Calculated properties

Calculations on a two-dimensional crystal of BiSbSeTe2 (space group R3m) (layer count 3) with PBE+D3(BJ) yield a cleavage energy E_cl of 0.45 J/m². Calculations on hexagonal diamond Si (space group P63/mmc) (-1.2% uniaxial strain along [1-100]) with GGA-PBEsol yield an E_strained − E_unstrained of 1.538 meV/atom and a uniaxial normal stress (compression negative) of -2.012 GPa. With GGA-PBE, we obtain for SiO2 (space group I41/amd) a calculated smallest direct gap of 6.260 eV. As measured, SiO2 (P42/mnm) has an optical gap of 8.75 eV (single crystal, 290 K, optical absorption threshold). Calculations on CaCuOS (space group Pmmm) (under 5 GPa pressure) with GGA-PBE (remark: doubtful) yield a N(E) within ~0.2 eV of E_F of 0.246 states/eV per atom. With r²SCAN, we obtain for Pt2PdSi (space group Cmcm) a mean atomic volume of 14.8 Å3/atom. With vdW-DF-C09, we obtain for lanthanum scandate (LaScO3) (space group P-6m2) (under 3 GPa pressure) a mean atomic volume of 18.0 Å3/atom. Experimentally, LaScO3 (Pnma) at ambient pressure has a volume of 13.31 Å³/atom (diffraction). With r²SCAN, we obtain for Cr2V3Se6 (space group R3) a ΔE vs. competing phases of 18 meV/atom. Calculations on rock-salt LaP (space group Fm-3m) with r²SCAN yield a crystallographic density D_x of 5.04 g/cc and a cohesive energy per atom of 5.48 eV per atom. When it is measured, the density is 5.22 g/cm³ and the cohesive energy is 1050 kJ/mol, or 5.441 eV per atom (heats of formation). With PW91, we obtain for NiCuAl3 (space group P3m1) a N(E) within ~0.2 eV of E_F of 0.201 states/eV per atom. Calculations on CoCuAl3 (space group P3m1) with GGA-PBE yield a mean atomic volume of 14.3 Å3/atom. Calculations on LaV2B6 (space group Immm) with GGA-PBE yield a ΔH_f of -0.65 eV per atom. With r²SCAN, we obtain for ThNi2P2 (space group I4/mmm) a mean atomic volume of 15.4 Å3/atom.